Calculated properties

formula; symmetry; case; theory; remark; result; experimental value
UMgBa3S6; R-3c; -; r2SCAN+rVV10; -; "rms vibrational amplitude of barium along a single axis at T = 0 K 0.039 Å; rms vibrational amplitude of magnesium along a single axis at T = 0 K 0.057 Å; rms vibrational amplitude of uranium along a single axis at T = 0 K 0.030 Å; rms vibrational amplitude of sulfur along a single axis at T = 0 K 0.054 Å"; -
ScPt (110) [Pm-3m]/Zr3GeO8 (101) [I-42m]; -; -; r2SCAN+rVV10; -; "shortest interatomic distance across the interface 1.99 Å; interface dipole barrier 0.93 eV"; -
CuBS0.219Se1.781; I-42d; random alloy; hybrid DFT (HSE06); -; "theoretical band gap with SOC 2.36 eV; theoretical band-gap bowing 0.50 eV"; -
Al2Co3Ge2; Immm; -; DFT (r2SCAN); -; "calculated density 6.97 g/cm^3; decomposition energy (negative if stable) 85 meV atom⁻¹; atomisation energy per atom 4.41 eV per atom; electronic density of states at the Fermi level N(EF) 0.36 per eV per atom"; -
brannerite-type Ti2ThO6; -; -; DFT (LDA); doubtful: it includes the strain energy of another functional's geometry; formation energy -3.72 eV per atom; formation enthalpy -3097 kJ/mol (298 K, oxide melt drop solution calorimetry)
PdZn2O4; Imma; -; DFT (r2SCAN); -; "elastic modulus c11 231 GPa; elastic modulus c12 106 GPa; elastic modulus c13 137 GPa; elastic modulus c22 309 GPa; elastic modulus c23 140 GPa; elastic modulus c33 220 GPa"; -
AuSrBa3; Cm; -; DFT (r2SCAN); -; "elastic modulus c11 24.5 GPa; elastic modulus c12 6.9 GPa; elastic modulus c13 6.0 GPa; elastic modulus c22 26.2 GPa; elastic modulus c23 7.9 GPa; elastic modulus c33 18.5 GPa"; -
PtNiO2; R-3m; -; DFT (r2SCAN); -; formation energy -0.92 eV per atom; -
CaPd4Zn2Al; R-3m; -; DFT (r2SCAN); -; "4d orbital population per Pd atom (occupied states) 9.5; mean energy of the filled palladium 4d states measured from the Fermi level -3.32 eV; 3d orbital population per Zn atom (occupied states) 10; mean energy of the filled zinc 3d states measured from the Fermi level -7.34 eV; 3p orbital population per Al atom (occupied states) 2.4; mean energy of the filled aluminum 3p states measured from the Fermi level -3.98 eV"; -
TaBa3P3O; Pnma; -; r2SCAN+rVV10; -; "elastic modulus c44 9.7 GPa; elastic modulus c55 17.7 GPa; elastic modulus c66 13.3 GPa"; -
MnCoCaGe2; I-4m2; -; DFT (r2SCAN); -; magnetization M 0.94 μB per atom; -
TiLaSi2O7; C2; -; hybrid DFT (HSE06); -; theoretical smallest direct gap 3.31 eV; -
Ga2RuHf6; P-62m; -; DFT (r2SCAN); -; "partial DOS of Hf 5d states at EF per eV and Hf atom 1.04; partial DOS of Ru 4d states at EF per eV and Ru atom 0.43; partial DOS of Ga 4s states at EF per eV and Ga atom 0.016; partial DOS of Ga 4p states at EF per eV and Ga atom 0.26"; -
WSrBa2O6; Fm-3m; in the unit cell of Ba2CaWO6; HSEsol; -; lowest zone-center optical phonon frequency (negative if imaginary) -166.7 cm^-1; -
YZn (111) [Pm-3m]/TlBiTe2 (0001) [R-3m]; -; -; r2SCAN+rVV10; -; "shortest interatomic distance across the interface 2.72 Å; interface dipole barrier -0.83 eV"; -
SrAg2Sn2; I4/mmm; -; DFT (r2SCAN); -; density of states at the Fermi energy including spin-orbit interaction 0.40 per eV per atom; -
TiHf5Si6; C2; -; DFT (r2SCAN); -; "density of states N(E) averaged over approximately EF ± 0.4 eV 0.316 states/eV per atom; modulus of rigidity (Hill average) 100.9 GPa; E_VRH 249.8 GPa; energy relative to the composition-weighted average of TiSi and HfSi in their Cmcm forms 12.02 meV atom⁻¹; Hill-averaged Poisson ratio 0.238; aggregate compressional wave velocity VP 5.626 km/s"; -
CuCoSc6; I4/mmm; -; DFT (r2SCAN); -; "EFG Vzz (Co) -0.67 ×10²¹ V/m²; Co quadrupolar asymmetry parameter ηQ 0.96; magnitude of the Co quadrupole coupling constant 6.80 MHz; highest NQR transition frequency for Co 1.31 MHz; EFG Vzz (Cu) 1.29 ×10²¹ V/m²; Cu quadrupolar asymmetry parameter ηQ 0.01"; -
Au3InSbBi (100); P21/m; 14.8-Å-thick slab; PET-OMat-S (machine-learned potential); -; E_surf 0.30 J/m2; -
La4IrPt; C2/m; -; DFT (r2SCAN); -; cell volume per atom 32.0 Å^3/atom; -
Sr3Fe2SnO9; P-3m1; -; r2SCAN+U; -; "imaginary part of the interband dielectric function at 0.5 eV 8.4; imaginary part of the interband dielectric function at 0.75 eV 6.7; imaginary part of the interband dielectric function at 1 eV 8.6; imaginary part of the interband dielectric function at 1.25 eV 12; imaginary part of the interband dielectric function at 1.5 eV 6.2; imaginary part of the interband dielectric function at 2 eV 2.9"; -
Sr2TiTaO6; P4/mmm; -; r2SCAN+U; -; cell volume per atom 12.7 Å^3/atom; -
Zn3RuSc2; R-3m; -; DFT (r2SCAN); -; "real permittivity ε′ at 633 nm 1.8; imaginary dielectric function ε2(633 nm) 22"; -
Hf2As3S; P4mm; -; DFT (LDA); -; formation energy -1.01 eV per atom; -